Computed values

formula & symmetry & case & functional & result & experiment \\
\hline
Zr$_3$Te & I$\bar{4}$, No. 82 & - & r2SCAN meta-GGA & heat capacity C$_v$ at 50 K 32.4 J/(mol K); heat capacity C$_v$ at 100 K 70.0 J/(mol K); heat capacity C$_v$ at 200 K 90.8 J/(mol K); heat capacity C$_v$ at 298 K 95.6 J/(mol K); heat capacity C$_v$ at 600 K 98.8 J/(mol K); heat capacity C$_v$ at 1000 K 99.2 J/(mol K) & - \\
Mg2Pt4Pd2B & - & (101) film, about 9 Å thick ({111} on the underlying cubic axes), with Cd for the outermost Mg & PBEsol+DMFT & Sommerfeld coefficient 10.449 mJ/(mol K²) & - \\
RuZr$_3$O(110) surface & Cmcm, No. 63 & 6.3 Å film & PBEsol+DMFT & Sommerfeld coefficient 5.860 mJ/(mol K²) & - \\
monoclinic MgPbSn$_2$Te$_4$ & P2/m & - & PET-OMAD-S (machine-learned potential) & lowest Γ-point phonon frequency excluding acoustic modes (imaginary reported as negative) 29.75 cm^-1; mean linear expansion coefficient α at 300 K 18.73 ppm/K; thermodynamic Grüneisen parameter γ$_{th}$ at 300 K 1.769; C$_p$ at 300 K 202.08 J/(mol K); standard entropy at 298.15 K 392.56 J/(mol K) & - \\
Zn2Sn2SbAs3 & C2 & - & r²SCAN+rVV10, harmonic, at constant volume & harmonic vibrational heat capacity at 298 K calculated with r2SCAN 189.6 J/(mol K) & - \\
SmScO3 & Pnma & - & r²SCAN, quasi-harmonic to first order, at constant pressure, with the electrons' part, if any & C$_p$(300 K) from r2SCAN 101.0 J/(mol K) & - \\
AlCo$_2$Si$_2$ & P$\bar{3}$m1, No. 164 & - & r2SCAN meta-GGA & heat capacity C$_p$ at 300 K 109.0 J/(mol K); specific heat capacity at 300 K 0.542 J g⁻¹ K⁻¹; electronic contribution to the heat capacity 1.0 J/(mol K) & - \\
Sn$_2$Ni$_4$Y$_3$ & C2/m, No. 12 & - & r2SCAN meta-GGA & formation energy relative to the convex hull 76 meV atom⁻¹; atomisation energy per atom 4.69 eV per atom; DOS at the Fermi level 0.54 per eV per atom; γ$_{band}$ 11.52 mJ/(mol K²); ρ$_{calc}$ 7.05 g/cm³; DFT+SOC formation energy -0.524 eV per atom & - \\
Ca$_3$SbN & Pm$\bar{3}$m, No. 221 & temperature: 300 & PET-OMAD, anharmonic (SCPH), at 300 K, on a structure that the potential relaxed and DFT didn't & mean atomic volume at 300 K by SCPH with a machine-learned force field (MLFF) 22.46 A^3/atom; SCPH vibrational entropy S$_{vib}$ at 300 K (MLIP) 152.0 J/(mol K) & volume = 22.87 Å³/atom (diffraction) \\
ZrV2S & Cmcm & - & PBEsol+DMFT & Sommerfeld coefficient 5.932 mJ/(mol K²) & - \\
CuSn with 1 of 10 Cu atoms replaced by Ag and 5 of 10 Sn atoms by Sb & - & - & r2SCAN meta-GGA & ΔV/V on formation from the elements -6.35 %; formation enthalpy -0.00322 eV/atom; energy above competing phases 0.023 eV/atom & - \\
Sn$_2$ZnSr$_2$ & C2/m, No. 12 & - & r2SCAN meta-GGA & formation energy relative to the convex hull 41 meV atom⁻¹; atomisation energy per atom 2.97 eV per atom; DOS at the Fermi level 0.10 per eV per atom; γ$_{band}$ 1.15 mJ/(mol K²); ρ$_{calc}$ 5.34 g/cm³; DFT+SOC formation energy -0.650 eV per atom & - \\
Cu$_2$Co & Cmcm, No. 63 & - & PBEsol+DMFT & Sommerfeld coefficient 45.51 mJ/(mol K²) & - \\
AuBa & Pnma, No. 62 & - & r2SCAN meta-GGA & vibrational entropy at 50 K 30.4 J/(mol K); vibrational entropy at 100 K 60.0 J/(mol K); vibrational entropy at 200 K 93.4 J/(mol K); vibrational entropy at 298 K 113.0 J/(mol K); vibrational entropy at 600 K 147.8 J/(mol K); vibrational entropy at 1000 K 173.2 J/(mol K) & - \\
Eu$_4$Na$_5$Si$_4$O$_{16}$F & I$\bar{4}$, No. 82 & - & r2SCAN meta-GGA & heat capacity C$_v$ at 50 K 114 J/(mol K); heat capacity C$_v$ at 100 K 282 J/(mol K); heat capacity C$_v$ at 200 K 468 J/(mol K); heat capacity C$_v$ at 298 K 564 J/(mol K); heat capacity C$_v$ at 600 K 681 J/(mol K); heat capacity C$_v$ at 1000 K 723 J/(mol K) & - \\
Fe$_2$CsCl$_8$ & C2/m, No. 12 & - & r²SCAN+U+rVV10 & formation energy relative to the convex hull 104 meV atom⁻¹; DOS at the Fermi level 0.12 per eV per atom; γ$_{band}$ 3.0 mJ/(mol K²); ρ$_{calc}$ 2.62 g/cm³ & - \\